crystal	symmetry	system	functional	remark	result	expt.
amorphous Si81Mg19 oxynitride with 9% N	-	-	r2SCAN+rVV10	a learned potential made the glass	k_min(300 K) in the Cahill-Pohl model 1.2 W/(m·K); Cahill-Pohl minimum thermal conductivity at high temperature 1.4 W/(m·K); vL 6.48 km/s; transverse speed of sound 3.82 km/s	-
Cu3TaTe4	P-43m	-	DFT-r2SCAN	without LO-TO splitting	top zone-centre optical mode 225 1/cm	-
W6Ru7	R-3m	-	DFT-PBEsol	-	elastic constant C33 552.9 GPa; elastic constant C44 91.46 GPa; Poisson's ratio νH in the Hill approximation 0.437; vL (polycrystal) 4.950 km/s; transverse elastic wave velocity in the polycrystal 1.654 km/s; Debye temperature (elastic) 228.7 K	-
tetragonal HgRu2Y3	No. 123	-	Eliashberg theory (on r2SCAN's linear response, with PBEsol's spin-orbit correction)	-	electronic heat capacity coefficient calculated with r2SCAN, after any correction for spin-orbit interaction 11.19 mJ/(mol K²); r2SCAN superconducting critical temperature from the anisotropic Eliashberg equations with any spin–orbit coupling (SOC) correction applied 0.2 K; electron-phonon coupling constant λ 0.36; superconducting transition temperature from isotropic Eliashberg theory 0.0 K; r2SCAN λ⟨ω²⟩ with spin-orbit correction where applied 56 meV²; logarithmic average phonon frequency ω_log in r2SCAN, including any spin-orbit correction 9.7 meV	-
triclinic C21H23NO5S	No. 1	-	r2SCAN+rVV10	-	average net Bader charge per C atom 0.21 e; average net Bader charge per H atom 0.07 e; average net Bader charge per O atom -1.10 e; average net Bader charge per N atom -0.63 e; average net Bader charge per S atom 0.12 e	-
triclinic Hf7CeO16	No. 2	-	DFT-r2SCAN	-	enthalpy of formation -3.76 eV atom⁻¹	-
c-boron nitride	-	temperature: 300, carriers: holes, doping: 19	DFT-r2SCAN	-	effective polar optical phonon energy 161 meV; longitudinal elastic constant supplied to AMSET 930 GPa	-
tetragonal AlAgGeS4	No. 82	-	DFT-r2SCAN	-	strongest IR peak position 431 1/cm; integrated intensity of the strongest infrared absorption band 827 km/mol; combined IR intensity of all vibrational modes 2413 km/mol; maximum polar-mode LO frequency ωLO 471 1/cm	-
RhAl2	Fm-3m	-	rSCAN	-	enthalpy of formation -0.73 eV atom⁻¹	-
orthorhombic Ni3Cs4F10	No. 64	-	r2SCAN+U	-	electron effective mass 24.00 m0	-
tetragonal Pt5MnNb4	No. 123	-	DFT-r2SCAN	-	volume 15.9 A^3/atom	-
rhombohedral dichromium tritelluride	No. 148	-	r2SCAN+SOC	-	spin-only magnetisation 0.56 T	CrTe1.5 (alloy, P-31c): saturation moment per atom = 0.72 μB (5 K, magnetisation isotherm)
triclinic C5H4CdN10	No. 2	-	DFT-HSE06	-	calculated band-gap energy 3.62 eV	-
tetragonal Sn3SeTe2	No. 139	at 2 GPa	SevenNet-0 (machine-learned potential)	-	volume 29.8 A^3/atom	-
Cd4OF6	P42/nmc	-	DFT-r2SCAN	-	ε_inf 2.91; ε_ionic 5.54; RI 1.70; Δn 0.018; electronic zero-frequency reflectivity R(0) 0.068; optical polarizability 14.1 Å³ per formula unit	-
Sr2InGe	P21/m	-	DFT-r2SCAN	-	electronic density of states at the Fermi level N(EF) 0.50 per eV per atom	-
NiAl(110) bonded to HfO2(110) (polar orthorhombic hafnia type)	-	-	r2SCAN+rVV10 with HSE06 band edges	-	electron barrier height 2.29 eV	-
tetragonal Zn2LiRbO3	No. 136	mobile electrons	r2SCAN+SOC	-	peak relaxation-time-normalized power factor at 300 K 2.4 ×10¹⁰ W/(m K² s); peak relaxation-time-normalized power factor at 600 K 6.5 ×10¹⁰ W/(m K² s); peak relaxation-time-normalized power factor at 900 K 12 ×10¹⁰ W/(m K² s)	-
chalcopyrite In0.5Ga0.5Sb (110)	-	top layer Sb, then InGa	r2SCAN+rVV10	-	direction-averaged surface stress (tensile positive) 0.5 N/m	-
K4U3MoO12	I4/mmm	-	r2SCAN+U	-	volume magnetization μ0M 0.15 T	-
monoclinic Ga3ZnBa6	No. 11	-	DFT-r2SCAN	-	electronic density of states at the Fermi level N(EF) 0.66 per eV per atom	-
cubic AlCu2Ni	No. 216	-	HSE12s	-	softest optical mode frequency at q = 0 (negative if unstable) 166.8 1/cm	-
rhombohedral In6Mg7	No. 166	-	DFT-r2SCAN	-	mean Bader atomic volume of magnesium 9.4 Å³; mean Bader atomic volume of indium 36.8 Å³	-
trigonal Pt9Ca3SiB2	No. 164	-	DFT-r2SCAN	-	mean Bader atomic volume of calcium 12.2 Å³; mean Bader atomic volume of platinum 21.5 Å³; mean Bader atomic volume of silicon 10.6 Å³; mean Bader atomic volume of boron 5.7 Å³	-